Crystal & Space group & System & Functional & Computed band gap [eV] & experiment \\
\hline
K2Pb(CO3)2 & R-3m, #166 & - & DFT-HSE06 & 4.6 & - \\
RbHgP & P63/mmc & - & HSEsol & 0.0 & - \\
TiVAs2 & P-3m1 & - & DFT-r2SCAN & 0.0 & - \\
InPb2Bi & P4/mmm, #123 & - & r2SCAN+rVV10 & 0.0 & - \\
ScInGa2Al4N8 & I4mm, #107 & - & DFT-PBEsol & 0.2 & - \\
BrCl & P-1, #2 & - & DFT-HSE06 & 1.9 & - \\
zinc-blende SiGe & F-43m & at 2 GPa & PBE0 & 1.8 & Si0.5Ge0.5 (alloy, amorphous): optical gap 1.43 eV (film, hydrogenated a-Si,Ge:H, about 50 at.% Ge, magnetron sputtered, Tauc plot) \\
antifluorite Li2Se & Fm-3m & - & HSE06@PBE & 3.8 & - \\
BaPb2BrF5 & P4/mmm, #123 & - & DFT-HSE06 & 3.8 & - \\
W3Ti4MoSi8 & Pm & +1.6% biaxial strain in the (010) plane, other dimensions held & rev-vdW-DF2 & 0.0 & - \\
YCd2 & P6/mmm & - & DFT-PBEsol & 0.0 & - \\
Dion–Jacobson layered perovskite CsBa2Nb3O10 & - & - & evGW0 & 3.3 & band gap 3.25 eV (powder, diffuse reflectance) \\
KSeO3 & P21/m & - & DFT-r2SCAN & 4.1 & - \\
Mg4SiGe & P4/mmm, #123 & - & DFT-HSE06 & 0.4 & - \\
NiP8 & C2/m & - & DFT-HSE06 & 0.6 & - \\
3C-SiC & F-43m, #216 & +3% biaxial strain in the (110) plane, other dimensions held & revPBE+D3 & 1.3 & unstrained SiC (3C, F-43m): band gap 2.3 eV (indirect) \\
Be2Zn2SeSTe2 & P3m1, #156 & - & HSE06@PBE & 1.9 & - \\
Zr4CN3 & Pmmm, #47 & - & DFT (LDA) & 0.0 & - \\
TlInCl4 & P2/c, #13 & - & HSEsol & 3.8 & - \\
CrF3 & R-3c, #167 & - & DFT-HSE06 & 4.6 & - \\
YAl3B2 & P6/mmm & - & DFT-PBEsol & 0.0 & - \\
Ge & - & +1.5% biaxial strain in the (001) plane, other dimensions held & PW91 & 0.0 & - \\
Al2SbAs & P-4m2, #115 & - & DFT-PBEsol & 0.6 & - \\
TlPb2Se2F & P3m1, #156 & - & r2SCAN+rVV10 & 0.5 & - \\